WFeSi (No. 216) / DFT (r2SCAN) / average volume per atom: 13.9 Å³ per atom
GdGaTeO$_6$ (No. 163) / DFT (PBE) / average volume per atom: 12.9 Å³ per atom
Zr2NiPtGe2 (P-4m2), 4 + 4 superlattice / PET-OMat-S (machine-learned potential) / average volume per atom: 18.5 Å³ per atom
ε-ZrH$_2$, under an applied pressure of 15 GPa / DFT (r2SCAN) / average volume per atom: 8.3 Å³ per atom [lab value: ZrH2 (I4/mmm) at ambient pressure: volume = 9.13 Å³/atom (diffraction)]
VNbCN (No. 160) / DFT (r2SCAN) / average volume per atom: 10.0 Å³ per atom
InMo3Te3 (P63/m) / DFT (r2SCAN) / average volume per atom: 26.2 Å³ per atom
In$_2$SiF$_6$ (No. 12) / r2SCAN+rVV10 / average volume per atom: 15.0 Å³ per atom
W3Ir (P63/mmc) / DFT (r2SCAN) / average volume per atom: 15.5 Å³ per atom
AuPO4 (C2/c) / r2SCAN+rVV10 / average volume per atom: 13.5 Å³ per atom
Ag$_2$CuAsS$_4$ (No. 7) / DFT (r2SCAN) / average volume per atom: 21.0 Å³ per atom
SbSeBr (No. 12), spin-restricted / r2SCAN+rVV10 / average volume per atom: 29.0 Å³ per atom
tetragonal Ba$_2$CoSi$_2$O$_7$ / r2SCAN+U / average volume per atom: 15.3 Å³ per atom [lab value: volume = 14.85 Å³/atom (293 K, diffraction)]
VPt$_2$Zn (No. 123) / DFT (r2SCAN) / average volume per atom: 14.1 Å³ per atom
Li3CrO4Cl (P4/nmm) / DFT (r2SCAN) / average volume per atom: 12.0 Å³ per atom
wurtzite AlN / DFT (PBEsol) / average volume per atom: 10.5 Å³ per atom [lab value: volume = 10.43 Å³/atom (diffraction)]
Li$_7$Bi$_2$S$_2$Br$_9$ (No. 139) / r2SCAN+D4 / average volume per atom: 24.0 Å³ per atom
AgAuSn (No. 139) / DFT (PBEsol) / average volume per atom: 19.7 Å³ per atom
AlTaC$_2$ (No. 166) / DFT (PBE) / average volume per atom: 10.5 Å³ per atom
LiF (No. 225), +0.5% (111) biaxial strain / DFT (PBE) / average volume per atom: 8.6 Å³ per atom [lab value: unstrained LiF (Fm-3m): volume = 8.17 Å³/atom (diffraction)]
zinc-blende BP, under an applied pressure of 4 GPa / DFT (PBEsol) / average volume per atom: 11.3 Å³ per atom [lab value: BP (F-43m) at ambient pressure: volume = 11.77 Å³/atom (diffraction)]
ScSiO2(PO4) (P1) / DFT (r2SCAN) / average volume per atom: 14.6 Å³ per atom
ZrIn (No. 129) / MACE-MPA-0 (machine-learned potential) / average volume per atom: 23.2 Å³ per atom
Ce$_3$Sn (No. 221) / DFT (PBE) / average volume per atom: 27.8 Å³ per atom [lab value: volume = 29.90 Å³/atom (diffraction)]
ordered Hf$_{0.25}$Zr$_{0.75}$S$_2$ (No. 115) / DFT (r2SCAN) / average volume per atom: 20.7 Å³ per atom
Zn4TeS3 (P-43m) / WC / average volume per atom: 21.8 Å³ per atom
Cs$_2$LiPS$_4$ (No. 44) / DFT (r2SCAN) / average volume per atom: 30.7 Å³ per atom
ZnTe (F-43m), -1% biaxial strain in the (001) plane / DFT (LDA) / average volume per atom: 26.9 Å³ per atom [lab value: unstrained ZnTe (F-43m): volume = 28.08 Å³/atom (diffraction)]
MgNiGeO$_4$ (No. 74) / DFT (r2SCAN) / average volume per atom: 10.3 Å³ per atom
defect chalcopyrite HgGa2Se4 (I-4) / DFT (r2SCAN) / average volume per atom: 26.1 Å³ per atom
Ca$_4$PdCd$_3$ (No. 229) / DFT (PBEsol) / average volume per atom: 25.2 Å³ per atom
rock-salt ZrN (Fm-3m) / optB88-vdW / average volume per atom: 12.1 Å³ per atom [lab value: volume = 11.99 Å³/atom (diffraction)]
LaBiHI$_2$ (No. 164) / DFT (r2SCAN) / average volume per atom: 33.7 Å³ per atom